crystal	space group	case	theory	remark	result	lab value
CuScAs2	P4/nmm, no. 129	-	LDA	-	near-Fermi-level density of states (DOS, window half-width ≈ 0.2 eV) 0.281 states/eV per atom	-
CdNa2Se2	P3m1, no. 156	-	HSE06	-	computed minimum direct band gap 1.47 eV	-
TaBa2TlO6	Fm-3m, no. 225	-	r2SCAN+rVV10	-	ΔEf -2.75 eV atom⁻¹	-
Al2RhLi	Fm-3m, no. 225	-	LDA	-	V/N 13.1 Å^3/atom	volume 13.35 Å³/atom (diffraction)
lead dioxide	P-3m1, no. 164	without spin polarization	r2SCAN	-	V/N 15.2 Å^3/atom	PbO2 (P42/mnm): volume 13.88 Å³/atom (diffraction)
Eu3S2F4	I4/mmm	-	PBE	-	V/N 17.5 Å^3/atom	-
Ta2LuLaO8	C2, no. 5	-2.4% isotropic strain within the (100) plane	PBE	-	conduction-band effective mass 1.32 m_e	-
zincblende cadmium telluride	F-43m, no. 216	-	PBEsol	-	lattice constant a 6.493 Å; ρ_calc 5.824 g/cm3; average nearest-neighbour interatomic distance 2.812 Å; min. Te–1NN distance 2.812 Å; maximum first-shell Te–neighbour separation r_max 2.812 Å	a = 6.482 Å (zinc blende), density 5.86 g/cm³ (cubic)
NaBa2BO3F2	P-42_1m, no. 113	-	r2SCAN	-	computed minimum direct band gap 4.28 eV	-
nickeline (nickel arsenide)	P6_3/mmc, no. 194	+1% isotropic strain within the (11-20) plane	LDA	-	computed band gap 0.00 eV	unstrained NiAs (niccolite, P63/mmc): band gap 0 eV (metallic, no gap)
A15 PtNb3	-	-	PBEsol	-	ωln 13.4 meV; clean-limit London penetration depth 108 nm; coherence length ξ of the defect-free superconductor 5 nm; relative spread of the superconducting gap Δk across the Fermi surface 26 %; product λ⟨ω²⟩ of EPC constant and mean square phonon frequency 397 meV²	-
WNbSe4	C2/m, no. 12	isolated sheet, thickness 1 layer	r2SCAN+D3(BJ)	-	near-Fermi-level density of states (DOS, window half-width ≈ 0.2 eV) 0.478 states/eV per atom	-
Y3SiF5	P-62m, no. 189	-	PBEsol	doubtful: the gap is so narrow that the bands may be crossed or inverted	computed direct band gap 0.465 eV	-
rocksalt calcium sulfide	Fm-3m, no. 225	at a pressure of 4 GPa	PBEsol	-	conduction-band effective mass 0.38 m_e	-
SbAsTe3	P-3m1, no. 164	-	rev-vdW-DF2	-	ρ_calc 6.22 g/cm3	-
GeSi5N8	R-3m	-	HSE06@PBE	-	computed widest gap in the density of states around EF 3.752 eV; computed occupied-unoccupied gap 3.752 eV	-
fcc platinum	-	ε_biax = +3% in the (001) plane, all other strains zero	EAM (force field)	-	strain energy 44.29 meV per atom; average in-plane stress (σxx + σyy)/2 (tensile > 0) 14.53 GPa	-
Ba2MgCd2	Immm	-	r2SCAN+rVV10	-	computed band gap 0.00 eV	-
α-tin(111) surface	-	slab thickness 7.6 Å, H-passivated	PET-OMat-S (machine-learned potential)	-	surface energy referenced to the bulk and molecular H2 0.338 J/m2	-
Sr3ZnRhO6	R-3c	-	r2SCAN	-	energy cost of O2 loss 3.73 eV per molecule; mass loss as O2 in the first decomposition step 3.0 %	-
NiGa2S4	P-3m1	sheet, 1 layer	PBE+D3(BJ)	not the ground state	cleavage energy Ecl 0.31 J/m2	-
ZnBeLu2	Fm-3m, no. 225	-	r2SCAN	-	V/N 19.5 Å^3/atom	-
BaTa2O6	P63/mcm	-	r2SCAN	-	V/N 15.6 Å^3/atom	-
UNi4O8	C2/m, no. 12	-	r2SCAN+U	-	largest site-resolved magnetic moment 1.82 μB; saturation magnetic polarisation Js 0.15 T; energy by which FM order is favored over the best competing order -85 meV per magnetic atom	-
InScN2	R-3m, no. 166	-	PET-MAD-S 1.6 (machine-learned potential)	-	single-crystal elastic constant C44 90.22 GPa; Voigt-Reuss-Hill Poisson ratio ν_VRH 0.253; polycrystalline longitudinal sound velocity 7.276 km/s; transverse sound velocity vt of the polycrystalline aggregate 4.183 km/s; θD^el 605.8 K	-
CrLi3F6	R-3, no. 148	-	r2SCAN+U	-	ρ_calc 3.11 g/cm3	-
potassium azide	P4/mmm, no. 123	-	PBEsol	-	ρ_calc 1.97 g/cm3	KN3 (body-centred tetragonal, I4/mcm): density 2.04 g/cm³
Ag2PbS2	P-3m1, no. 164	-	PET-OMat-S (machine-learned potential)	without LO-TO splitting	highest Γ-point phonon frequency 231 1/cm	-
NbSn2ScO6	R3m, no. 160	-	HSE06	-	computed band gap 3.23 eV	-
AlSrGeH	P3m1, no. 156	temperature: 300	self-consistent phonons (a learned potential corrected by r2SCAN, on DFT's structure as the potential relaxed it when warm)	-	minimum static SCPH frequency in the supercell at 300 K with a machine-learned potential corrected to r2SCAN 47 1/cm; lowest static phonon frequency among unit-cell-doubling modes at 300 K from SCPH using an r²SCAN-corrected interatomic potential 79 1/cm; static SCPH frequency of the lowest zone-center optical mode at 300 K using an r2SCAN-corrected MLIP 119 1/cm; SCPH static frequency of the lowest Γ-point optical mode (if polar) at 300 K with an r2SCAN-corrected MLIP 119 1/cm; σ^A (300 K, SCPH, r²SCAN-corrected ML potential) 0.31; SCPH phonon free energy at 300 K using a machine-learned potential corrected to r2SCAN 31.4 meV per atom	-
Au2ThN	Cmcm, no. 63	-	r2SCAN	-	ρ_calc 13.21 g/cm3; energy relative to competing phases -4 meV per atom; cohesive energy (E_coh) 5.47 eV atom⁻¹; DOS at EF 0.21 per eV per atom	-
V4KO8	I4/m, no. 87	double counting: following, kelvin: 600	PBEsol+DMFT at 600 K, paramagnetic	-	PM-state E_gap (DMFT) 0.0 eV; DMFT mass enhancement 1/Z 3.2; coefficient of the T-linear electronic heat capacity per formula unit in DMFT 116.6 mJ/(mol K²); largest dynamically screened local magnetic moment along a single axis in the paramagnetic phase (DMFT) 1.1 μB; maximum instantaneous local moment along a single axis (DMFT) 1.69 μB	-